Values from experiment

[experimental] AuIn2 (CaF2 type, Fm-3m, 12 atoms per cell): unit-cell volume = 275.9 Å³, or 22.99 Å³ per atom
[experimental] Mn3HgN (Pm-3m, Z = 1, 295 K): unit-cell volume = 67.52 Å³, or 13.50 Å³ per atom